Measured properties

GdH3O3 (P63/m, 14 atoms per cell, diffraction) by measurement -> unit cell volume 126 Å³
C5H7ON3S2 (P-1, 36 atoms per cell, 293 K, diffraction) by measurement -> unit cell volume 394 Å³
La3NbO7 (Cmcm, 44 atoms per cell, polycrystal, X-ray diffraction) by measurement -> unit cell volume 663 Å³
RbPO3 (P21/c, Z = 4, diffraction) by measurement -> unit cell volume 330 Å³
Pd3Nb (D022, I4/mmm, 8 atoms per cell) by measurement -> unit cell volume 120 Å³
RbAuF4 (I4/mcm, Z = 4, diffraction) by measurement -> unit cell volume 453 Å³
K2NaRhF6 (elpasolite, Fm-3m, 40 atoms per cell, powder) by measurement -> unit cell volume 585 Å³
YAlO3 (Pnma, 20 atoms per cell, single crystal, single-crystal X-ray diffraction) by measurement -> unit cell volume 203 Å³
Na2Ga2As3 (P21/c, 56 atoms per cell, diffraction) by measurement -> unit cell volume 1280 Å³
Fe3O4 (Fd-3m, Z = 8, diffraction) by measurement -> unit cell volume 592 Å³
C3HCl2 (P21/c, Z = 4, 295 K, diffraction) by measurement -> unit cell volume 387 Å³
ThCl4 (β (tetragonal), I41/amd, 20 atoms per cell) by measurement -> unit cell volume 540 Å³
Sr3Co2Cl2O5 (I4/mmm, 24 atoms per cell, diffraction) by measurement -> unit cell volume 368 Å³
CaCu3Ru4O12 (Im-3, 40 atoms per cell, diffraction) by measurement -> unit cell volume 410 Å³
PrNiO3 (Pnma, 20 atoms per cell, diffraction) by measurement -> unit cell volume 222 Å³
Nd3GaO6 (Cmc21, 40 atoms per cell) by measurement -> unit cell volume 591 Å³